trigonal Al₂BP₃ (space group P3m1), -0.8% biaxial strain in the (0001) plane / DFT-PBEsol / average volume per atom 17.2 Å^3/atom
wurtzite AlN (space group P6₃mc), +1% biaxial strain in the (0001) plane / DFT-PBEsol / average volume per atom 10.6 Å^3/atom; vs measured: unstrained AlN (P63mc): volume 10.43 Å³/atom (diffraction)